DFT results

Task: estimate the rev-vdW-DF2 result for GeBi2Sb2Te7 (space group P-3m1).
Answer: average volume per atom 32.5 Å³/atom

Task: estimate the DFT-r2SCAN result for Ca₂K₃O₆Ta (space group C2/m).
Answer: average volume per atom 14.9 Å³/atom

Q: What does DFT (LDA) give for CdKNaSe₂ (space group I4̄m2)?
A: The average volume per atom is 25.5 Å³/atom.

Task: estimate the DFT-r2SCAN result for Fe₆SbSn (space group P6̄m2).
Answer: average volume per atom 14.2 Å³/atom

Q: What does PET-OMAD-S (machine-learned potential) give for MgS₄SeZn₄ (space group R3m)?
A: The average volume per atom is 20.4 Å³/atom.

Task: estimate the CHGNet 0.3.0 (machine-learned potential) result for delafossite silver nickel oxide (space group R3̄m).
Answer: average volume per atom 12.1 Å³/atom
In experiments on it, the volume is 11.45 Å³/atom (diffraction).

Task: estimate the DFT-r2SCAN result for AuPd₂ (space group C2/c).
Answer: average volume per atom 15.8 Å³/atom

Task: estimate the r2SCAN+U result for Ba₆Mo₃O₁₄ (space group P3).
Answer: average volume per atom 18.3 Å³/atom

Task: estimate the DFT-HSE06 result for AlCd₂HfPd₄ (space group P4/mmm) (superlattice period 1 + 1).
Answer: average volume per atom 16.6 Å³/atom

Task: estimate the r2SCAN+rVV10 result for Fe₇Ga (space group I4/mmm).
Answer: average volume per atom 11.8 Å³/atom

Q: What does DFT-r2SCAN give for AgInSb (space group I4mm)?
A: The average volume per atom is 23.8 Å³/atom.

Task: estimate the DFT-r2SCAN result for AgCdMgY (space group F4̄3m).
Answer: average volume per atom 22.0 Å³/atom